Computed values

## amorphous Ta0.9Al0.1O2.4 on SiGe
dielectric-dependent PBE0 results
remark: a learned potential made the glass; this method failed its lab check
computed Eg (insulator): 5.747 eV

## tetragonal AgCuHgSe₄Si in I4̄, tetragonal, substitutional F impurity at the Se site (F_Se), at the defect's most favorable μ limit
r²SCAN with HSE06 band edges results
remark: further charges may be stable
formation energy at the VBM for charge state +1: 0.37 eV
formation energy at the VBM for charge state -1: 1.96 eV

## hexagonal PRbSn in P6₃mc, hexagonal
hybrid DFT (HSE06) results
computed band gap: 1.30 eV

## trigonal Bi₃Ni₂O₉Ta in P3c1, trigonal
r²SCAN+U results
B0: 110 GPa

## orthorhombic Ag₂CdS₂Se₂Sn in Fmm2, orthorhombic
r²SCAN and r²SCAN+rVV10 results
electronic contribution to the dielectric constant: 8.11
vibrational part of the static dielectric constant: 3.10
index of refraction (n): 2.85
birefringence Δn: 0.027
optical reflectivity at photon energies below Eg: 0.231
electronic polarizability αe: 34.6 Å³ per formula unit

## tetragonal Au₅Mg₄Y in P4/mmm, tetragonal, substitutional Cd impurity at the Mg site (Cd_Mg) (next to 8 Au and 6 Mg), 1/16 substitution
r²SCAN+SOC results
remark: doubtful: it includes the strain energy of another functional's geometry
substitutional energy: 0.76 eV

## SiTe2 in P21/c, sheet, 2 layers
rVV10 results
energy of cleavage: 0.37 J m⁻²

## hexagonal Ir₂La₃NiSn₃ in P6̄2m, hexagonal
DFT (r2SCAN) results
B0: 102 GPa

## orthorhombic FePZr in Pnma, orthorhombic
DFT (r2SCAN) results
one-dimensional r.m.s. amplitude of vibration of zirconium atoms at 0 K: 0.033 Å
one-dimensional r.m.s. amplitude of vibration of iron atoms at 0 K: 0.042 Å
one-dimensional r.m.s. amplitude of vibration of phosphorus atoms at 0 K: 0.044 Å

## cubic CdF₆MnRb₂ in Fm3̄m, cubic
r²SCAN+U results
effective mass of electrons: 0.51 m₀

## orthorhombic molybdenum monoboride, -0.5% biaxial strain parallel to (010)
hybrid DFT (HSE06) results
average volume per atom: 10.1 A^3/atom
expt.: unstrained MoB (I41/amd): volume = 10.23 Å³/atom (diffraction)

## tetragonal Ag₂Pd₉Sc in P4/mmm, tetragonal
DFT (r2SCAN) results
interband imaginary permittivity ε″ at 0.5 eV: 112
interband imaginary permittivity ε″ at 0.75 eV: 63
interband imaginary permittivity ε″ at 1 eV: 35
interband imaginary permittivity ε″ at 1.25 eV: 30
interband imaginary permittivity ε″ at 1.5 eV: 27
interband imaginary permittivity ε″ at 2 eV: 17

## downeyite (selenious anhydride), O vacancy defect (Vac_O), 8h site at (0.06, 0.83, 0)
r²SCAN+rVV10 with HSE06 band edges results
remark: further charges may be stable; The perfect crystal gains by a distortion that a defect or a carrier set off in another calculation, so it is probably unstable at 0 K, and these numbers are for the undistorted form
E(+2/+1) - E_VBM: 1.40 eV
E_CBM - E(+2/+1): 3.67 eV
E(+1/0) - E_VBM: 1.66 eV
E_CBM - E(+1/0): 3.41 eV

## tetragonal CoIrTi₂Y in I4mm, tetragonal
DFT (r2SCAN) results
electron occupation of the 4d subshell per yttrium atom: 2.0
barycentre of the filled part of the Y 4d band referenced to the Fermi energy: -2.27 eV
electron occupation of the 3d subshell per titanium atom: 2.9
barycentre of the filled part of the Ti 3d band referenced to the Fermi energy: -1.82 eV
electron occupation of the 3d subshell per cobalt atom: 7.9
barycentre of the filled part of the Co 3d band referenced to the Fermi energy: -1.88 eV

## monoclinic IK₃O₆Rb₂ in C2/m, monoclinic
DFT (r2SCAN) results
electric field gradient Vzz at Rb: -9.47 ×10²¹ V/m²
Rb-site field-gradient asymmetry parameter: 0.75
abs(CQ) for Rb: 30.6 MHz
highest nuclear quadrupole resonance frequency of rubidium: 16.7 MHz
electric field gradient Vzz at I: -1.55 ×10²¹ V/m²
I-site field-gradient asymmetry parameter: 0.21

## CsAgO(110) [I4/m]/AgAlTe₂(101) [I4̄2d] interface
r²SCAN+rVV10 with HSE06 band edges results
valence band discontinuity ΔEv (positive if higher in the film): -1.95 eV
conduction band discontinuity ΔEc (positive if higher in the film): -1.18 eV

## hexagonal GeSb₃Zr₅ in P6₃/mcm, hexagonal
DFT (r2SCAN) results
principal plasma energy ratio ħω_p,mid/ħω_p,max: 0.76
integrated solar absorptance A_sol of an optically flat surface: 43 %
visible light transmittance of a film 10 nm thick: 29 %
−ε′/ε″ (633 nm): 0.13
spectral reflectance at 633 nm: 55 %
reflectance difference between polarizations at 633 nm: 11 points

## tetragonal CuHf₆Pd in I4/mmm, tetragonal
DFT (r2SCAN) results
⟨V_Bader⟩(Hf): 19.5 Å3
⟨V_Bader⟩(Pd): 22.7 Å3
⟨V_Bader⟩(Cu): 18.3 Å3

## amorphous Si92Al8 oxide
r²SCAN+rVV10 results
remark: a learned potential made the glass; the cells have voids
clamped-ion relative permittivity: 2.13
εs: 3.87

## monoclinic CuO₈W₂Yb in P2/c, monoclinic, 600 K
DFT (r2SCAN) results
κL: 1.2 W/m-K
phonon thermal conductivity of the isotopically pure crystal: 1.2 W/m-K
lattice contribution to the thermal conductivity with 100 nm grains: 1.1 W/m-K
thermal diffusivity due to phonons: 0.37 mm²/s
CV per unit volume: 3.15 MJ/(m³ K)
heat-capacity-weighted mean anharmonic linewidth relative to frequency (%): 7.9

## hexagonal BaRuY₃ in P6₃/mmc, hexagonal
DFT (r2SCAN) results
free-carrier plasma frequency: 2.09 eV
rms Fermi velocity ⟨v_F²⟩^(1/2): 2.82 ×10⁵ m/s
ρλ: 35.0 ×10⁻¹⁶ Ω m²
lowest plasma frequency ωp: 1.75 eV
ωp,max: 2.65 eV
figure of merit ρλ along the optimal transport axis: 23.3 ×10⁻¹⁶ Ω m²

## trigonal Li₂ZrN₂ (lithium zirconium nitride) in P3̄m1, trigonal, 600 K
DFT (r2SCAN) results
wavenumber below which vibrational modes carry 50% of the heat current: 121 1/cm
wavenumber below which vibrational modes carry 90% of the heat current: 388 1/cm

## monoclinic O₆RuY₂ in C2/c, monoclinic
DFT (r2SCAN) results
average volume per atom: 12.7 A^3/atom

## tetragonal In₂P₄SnZn in I4̄2m, tetragonal
derived from AMSET without the carriers' screening of phonons (r²SCAN's bands fitted to HSE06's, with spin-orbit coupling), and from the phonons' Boltzmann equation (r²SCAN+rVV10) results
dimensionless figure of merit at 600 K, optimised over electron concentration, with the phonon thermal conductivity scaled from 300 K: 0.0346

## monoclinic Br₆Cs₂TlY in P2₁/c, monoclinic
hybrid DFT (HSE06) results
computed band gap: 4.56 eV

## monoclinic NO₆Ta₃ in Cm, monoclinic, O vacancy defect (Vac_O), 2a (0.97, 0, 0.57)
DD-RSH-CAM results
remark: further charges may be stable; By its imaginary polar vibration the perfect crystal would distort at 0 K, and these numbers are for the undistorted form
E(+2/+1) - E_VBM: 4.20 eV
E_CBM - E(+2/+1): 0.01 eV
E(+1/0) - E_VBM: 4.21 eV
E_CBM - E(+1/0): 0.00 eV

## tetragonal Ag₅CaLa₄ in P4/mmm, tetragonal
DFT (r2SCAN) results
heat of formation: -0.26 eV/atom

## trigonal NbTaTi in P3m1, trigonal, neutral Ta vacancy defect (Vac_Ta), pure-element reservoirs, 27-atom supercell
r²SCAN+SOC results
remark: doubtful: it includes the strain energy of another functional's geometry
defect formation enthalpy ΔHf: 2.52 eV

## triclinic AlLaMnO₄ in P1, triclinic
r²SCAN+U results
maximum local magnetic moment: 4.24 μB
min(E_non-FM) − EFM: -88 meV per magnetic atom

## monoclinic Mn₅O₁₂V₄ in C2/c, monoclinic
r²SCAN+U results
average QTAIM charge of Mn: 1.62 e
average QTAIM charge of V: 1.94 e
average QTAIM charge of O: -1.32 e

## monoclinic Ag₂CdSSnTe₃ in Cm, monoclinic
r²SCAN+rVV10 results
single-crystal elastic constant C46: -0.3 GPa

## Ca3NBi in P63/mmc
WC results
remark: doubtful: the result may owe much to the strain of another method's geometry
computed band gap: 0.30 eV